| formula | symmetry | case | theory | remark | result | expt. |
|---|---|---|---|---|---|---|
| VSnSrO$_{5}$ | C2/c, no. 15 | - | r2SCAN+U | - | hole effective mass m$_{h}$* at 19° from [100] 4.2 m_e; hole effective mass at 19 degrees from the direction perpendicular to the ab plane 9.3 m_e; hole effective mass along the b axis 12 m_e | - |
| Sn$_{2}$Au$_{3}$Ag | Cmcm, no. 63 | - | DFT (r2SCAN) | - | DOS(E$_{F}$) (with SOC) 0.33 per eV per atom | - |
| CuS$_{2}$C$_{2}$N$_{2}$ | P$\bar{1}$, no. 2 | - | r2SCAN+rVV10 | - | m$_{e}$* at 18° from b 7.6 m_e; CB effective mass m$_{e}$* at 18° from the a* direction 22 m_e | - |
| Zr4AuGe | P4/mcc | Si substituting for Ge, 1 in 4 | BEEF-vdW | doubtful: it includes the strain energy of another functional's geometry | substitution energy E$_{sub}$ -0.2 eV | - |
| NiTe | R$\bar{3}$m, no. 166 | +2% strain along [1$\bar{1}$00], no Poisson relaxation | r2SCAN+D3(BJ) | without LO-TO splitting | maximum zone-center phonon frequency (no LO-TO splitting) 247 cm⁻¹ | - |
| BaMgIn3 | I-4m2 | - | DFT (r2SCAN) | - | average volume per atom 30 A^3/atom | - |
| SnIn$_{7}$Sr$_{2}$ | P$\bar{4}$m2, no. 115 | - | DFT (r2SCAN) | - | average Bader charge of Sr 1.44 e; average Bader charge of In -0.35 e; average Bader charge of Sn -0.45 e | - |
| Ta8Ru3Cu | P4/mmm | - | MACE-MPA-0 (machine-learned potential) | without LO-TO splitting | maximum zone-center phonon frequency (no LO-TO splitting) 180 cm⁻¹ | - |
| S | Cmcm, no. 63 | - | vdW-DF3-opt1 | - | average volume per atom 23 A^3/atom | S (Fddd): volume = 25.52 Å³/atom (diffraction) |
| CuLuS$_{2}$ | P3m1, no. 156 | for T = 300 K | DFT (r2SCAN) | - | phonon frequency at 50% of cumulative κ$_{lat}$ (grain size 100 nm) 52 cm⁻¹; phonon frequency at 90% of cumulative κ$_{lat}$ (grain size 100 nm) 99 cm⁻¹ | - |
| Pt$_{2}$Sc$_{3}$ | I4/mmm, no. 139 | - | r2SCAN+rVV10 | - | total magnetic moment per atom 0.3 μB per atom | - |
| Na3Mn(CO3)(PO4) | P21/m | - | r2SCAN+U | - | V$_{zz}$(P) 0.39 ×10²¹ V/m²; η$_{Q}$(P) 0.37 | - |
| InRuCoZr | F$\bar{4}$3m, no. 216 | - | DFT (r2SCAN) | - | enthalpy of formation -0.3 eV atom⁻¹ | - |
| BaCaIrGa | R3m | - | r2SCAN+rVV10 | - | d$_{interlayer}$ (bulk) 7.95 angstrom; shortest interlayer contact 4.64 angstrom | - |
| Mg2SnGeP4 | I-4 | - | hybrid DFT (HSE06) | - | computed smallest valence-to-conduction band separation at the same k-point 2.27 eV | - |
| ordered Pd$_{3}$In$_{0.75}$Ga$_{0.25}$ | P4/mmm, no. 123 | - | DFT (r2SCAN) | - | Pd-4d N(E$_{F}$) per eV per Pd atom 0.74; In-5s N(E$_{F}$) per eV per In atom 0.18; In-5p N(E$_{F}$) per eV per In atom 0.16; Ga-4s N(E$_{F}$) per eV per Ga atom 0.20; Ga-4p N(E$_{F}$) per eV per Ga atom 0.15 | - |
| Sc2InGa3N6 | P-3m1 | on the lattice of Sc2InAl3N6 | r2SCANh | - | computed direct band gap 2.905 eV | - |
| RhErSr$_{3}$O$_{6}$ | R$\bar{3}$c, no. 167 | - | DFT (r2SCAN) | 4f levels left out | computed smallest valence-to-conduction band separation at the same k-point 2.71 eV | - |
| BaCu | P63/mmc | - | vdW-DF3-opt2 | - | interlayer slip barrier per unit area 1.13 meV/Å²; interlayer sliding barrier (at the harder gap if there are two) 1.13 meV/Å² | - |
| TlHg3Cd3SnAs3Se12 | R3 | - | r2SCAN+rVV10 | - | theoretical density 6.07 g/cm^3; decomposition energy ΔE$_{d}$ (compound minus competing phases) 29 meV/atom; E$_{coh}$ 2.69 eV atom⁻¹ | - |
| beta′-Mg$_{9}$Si$_{5}$ | - | (10$\bar{1}$0) facet, terminated by a half-occupied layer of Si over 3 Mg | DFT (r2SCAN) | - | work function φ 3.8 eV | - |
| GaAu$_{2}$Sr | R$\bar{3}$m, no. 166 | - | DFT (r2SCAN) | - | plasma energy ħω_p 6.42 eV; RMS Fermi velocity 9.69 ×10⁵ m/s; interconnect figure of merit ρλ 12.4 ×10⁻¹⁶ Ω m²; minimum plasma energy ħω_p 2.81 eV; max. plasma freq. 7.60 eV; product of resistivity and electron mean free path along the most favourable axis 9.04 ×10⁻¹⁶ Ω m² | - |
| Co$_{2}$NiBaF$_{8}$ | P$\bar{1}$, no. 2 | - | r2SCAN+U | - | modulus of the nickel nuclear quadrupole coupling e²Qq/h 8.38 MHz; highest-frequency Ni NQR line 4.30 MHz; V$_{zz}$(Co) 6.42 ×10²¹ V/m²; η$_{Q}$(Co) 0.72; modulus of the cobalt nuclear quadrupole coupling e²Qq/h 65.2 MHz; highest-frequency Co NQR line 13.2 MHz | - |
| NiZr6N3 | P21/m | - | DFT (r2SCAN) | - | Ni-3d N(E$_{F}$) per eV per Ni atom 0.62; Zr-4d N(E$_{F}$) per eV per Zr atom 0.59; N-2p N(E$_{F}$) per eV per N atom 0.067 | - |
| SrLa2Se4 | I-42d | holes | r2SCAN with spin–orbit coupling | - | largest ratio of power factor to scattering time at room temperature with a thermopower of at least 100 μV/K in magnitude 9.8 ×10¹⁰ W/(m K² s) | - |
| Rb$_{3}$As | P6$_{3}$/mmc, no. 194 | conduction-band electrons | r2SCAN with spin–orbit coupling | The undoped crystal's own electrons and holes change the coefficient by 10 μV/K or more up to 10¹⁸ per cm³ at 300 K, up to 10¹⁹ at 600 K and up to 10¹⁹ at 900 K, and the second set's often at heavier doping and lower temperature too. Those values hang on the gap, and on giving electrons and holes the same relaxation time. r2SCAN usually makes a gap too narrow. HSE06 gives these bands a gap of 0.39 eV | largest ratio of power factor to scattering time at 900 K with a thermopower of at least 100 μV/K in magnitude 7.5 ×10¹⁰ W/(m K² s) | - |
| Ba7Al13 | P-3m1 | - | r2SCAN, from the optical spectrum | - | Drude plasma energy ħω_p 2.99 eV | - |
| CuYO$_{3}$ | Pnma, no. 62 | - | r2SCAN+U | - | shear modulus 86 GPa; modulus of elasticity in tension 223 GPa | - |
| Yb | Fm$\bar{3}$m, no. 225 | - | DFT (r2SCAN) | - | length of lattice vector a 5.199 angstrom | a = 5.46 Å (fcc, 298 K) |
| SrSiP$_{2}$ | I$\bar{4}$2d, no. 122 | - | DFT (r2SCAN) | - | average longitudinal optical (LO) phonon energy 28 meV | - |
| CuAu-ordered Ga2SbAs | P-4m2 | (112) surface, ending in Ga2SbAs over Ga2SbAs, from the bulk band edges | hybrid DFT (HSE06) | - | E$_{vac}$ − E$_{CBM}$ 4.2 eV | - |
| USbAs | P4/nmm | - | DFT (r2SCAN) | - | maximum integrated spin magnetization within an atomic sphere 2.11 Bohr magnetons | - |